r2SCAN meta-GGA gives tetragonal Al3Pd2Nb in P4/mmm, No. 123 (remark: metallic, and in good metals electrons carry most of the heat) an electronic contribution to the thermal conductivity (WF law, PBEsol, 300 K) of 39 W m-1 K-1, a bulk-to-shear modulus ratio of 2.51, a P-wave velocity V_P of 5.96 km s⁻¹, a shear wave velocity of 3.04 km s⁻¹, a mean sound velocity v_m of 3.41 km s⁻¹, a Debye temperature (Θ_D) of 411 K and a κ_L,min of 1.1 W m-1 K-1.
r2SCAN meta-GGA predicts that monoclinic Zn3AuAgCu in P2_1/m, No. 11 has a number of 3d electrons per zinc atom in filled states of 10 and a band center ε_3d − E_F of occupied Zn states of -7.79 eV.
r²SCAN+rVV10 with HSE06 band edges gives a Pd7Se4(100) [P2_12_12]/BiO2(100) [C2/c] stack (remark: this method failed a lab check: a barrier's change between two metals on one substrate) a p-SBH of 2.03 eV.
r²SCAN with spin–orbit coupling predicts that monoclinic Sr2Sb2O2Te3 in C2/m, No. 12 (remark: The undoped crystal's own electrons and holes change the coefficient by 10 μV/K or more up to 10¹⁹ per cm³ at 600 K and up to 10¹⁹ at 900 K, and the second set's often at heavier doping and lower temperature too. Those values hang on the gap, and on giving electrons and holes the same relaxation time. r2SCAN usually makes a gap too narrow. HSE06 gives these bands a gap of 0.53 eV) has an intrinsic carrier concentration at room temperature of 2.2e+16 per cm³, an intrinsic carrier concentration at 600 K of 1.6e+18 per cm³ and an intrinsic carrier concentration at 900 K of 9.5e+18 per cm³.
r2SCAN meta-GGA predicts that monoclinic UBaLiN3 in P2_1/m, No. 11 has a formation energy from the elements of -1.25 eV/atom.
r²SCAN+rVV10 gives orthorhombic Sr2Ge2Bi in Cmmm, No. 65 an elastic modulus c44 of 13.9 GPa, an elastic modulus c55 of 33.3 GPa and an elastic modulus c66 of 6.9 GPa.
r²SCAN+rVV10 predicts that C6H16Br4N2Pb in P21/c has an elastic modulus c44 of 6.7 GPa, an elastic modulus c55 of 5.1 GPa, an elastic modulus c66 of 2.0 GPa, an elastic modulus c15 of 4.0 GPa, an elastic modulus c25 of -0.6 GPa and an elastic modulus c35 of -2.9 GPa.
r²SCAN+U predicts that LaW8O24 in I4/mmm has a density ρ of 7.39 g/cm³.
HSE06 hybrid DFT gives the Vac_Be-Vac_Be complex in wurtzite BeO (remark: v_Be–v_Be(-4) may not be converged; v_Be–v_Be can rearrange into a lower defect; shallow levels aren't counted) a min. stable charge state of -4 e.
r2SCAN meta-GGA predicts that Sr2MnPd4Ge3 in P-4m2 has a number of 4p electrons per germanium atom in filled states of 3.2 and a band center ε_4p − E_F of occupied Ge states of -2.96 eV.
mBEEF predicts that Pb substituting for Al (site 1 of 2) in InGa5Al2As8 in R3m (1 in 6) (remark: doubtful) has a net spin magnetization integrated over the cell of 0.375 Bohr magnetons and a max. atomic spin moment m_s of 0.046 Bohr magnetons.
HSE06 hybrid DFT gives orthorhombic CoZnSr2O4 in Pmc2_1, No. 26 a magnetic moment per atom of 0.00 μB per atom.
HSE06 hybrid DFT predicts that tetragonal Ga2Y4O(100) in I4/mmm, No. 139 (slab thickness = 11.2 Å) has a theoretical E_g of 0.00 eV.
r2SCAN meta-GGA predicts that orthorhombic Sc2RbF7 in Cmmm, No. 65 has a clamped-ion permittivity ε_∞ computed with the r2SCAN functional of 2.34.
r²SCAN with HSE06 band edges predicts that S_O in cubic Mg2Li2P3O9N in P2_13, No. 198 (12b (0.01, 0.89, 0.21)) (remark: further charges may be stable) has a zero-phonon line (ZPL) for electron capture at q = +1 of 5.82 eV, a relaxation energy E_rel (electron capture, initial charge +1) of 1.20 eV, a mean energy of the phonons coupled to electron capture by a center of charge +1 of 75 meV, a Huang–Rhys factor S (lower bound, electron capture, q = +1) of 15.9, a classical CC-diagram barrier to nonradiative electron trapping by a defect of charge +1 of 4.42 eV and a peak emission energy E_em for electron capture at charge +1 (if radiative) of 4.61 eV.
r2SCAN meta-GGA gives Mg3Sn in P63/mmc an averaged Mg self-IFC of 50 N/m and an averaged Sn self-IFC of 55 N/m.
r2SCAN meta-GGA gives cubic AlPdNiSc in F-43m, No. 216 an electronic density of states at the Fermi level N(E_F) of 0.51 per eV per atom.
r2SCAN meta-GGA gives tetragonal Sn2InAuBa in I4mm, No. 107 a N(E_F) with SOC of 0.32 per eV per atom.
r2SCAN meta-GGA gives monoclinic ZnPd3Ba3 in C2/m, No. 12 an elastic modulus c11 of 43.8 GPa, an elastic modulus c12 of 29.8 GPa, an elastic modulus c13 of 25.9 GPa, an elastic modulus c22 of 61.9 GPa, an elastic modulus c23 of 24.0 GPa and an elastic modulus c33 of 52.9 GPa.
DFT (PBEsol) gives Heusler AlRu2Ti a C44 of 102.1 GPa, a VRH Poisson's ratio of 0.308, a longitudinal wave velocity of the polycrystalline aggregate of 6.566 km s⁻¹, a shear sound speed (polycrystalline) of 3.458 km s⁻¹ and a Debye temperature (elastic) of 481.4 K.
r2SCAN meta-GGA gives Vac_Ba^{0} in monoclinic Mo3BaO10 in P2_1/c, No. 14 (Ba-rich growth conditions) an E_form of 10.92 eV.
r2SCAN meta-GGA gives tetragonal Ru4TaSc3(102) in I4/mmm, No. 139 a surface energy of 2.47 J m-2.
BLYP predicts that CsCl-type FeTi has a V/N of 13.3 Å^3/atom. When FeTi (Pm-3m) is measured, the volume is 13.18 Å³/atom (diffraction).
r²SCAN+rVV10 predicts that CuIn2Se2S2 in C2 has a B_0 of 39 GPa.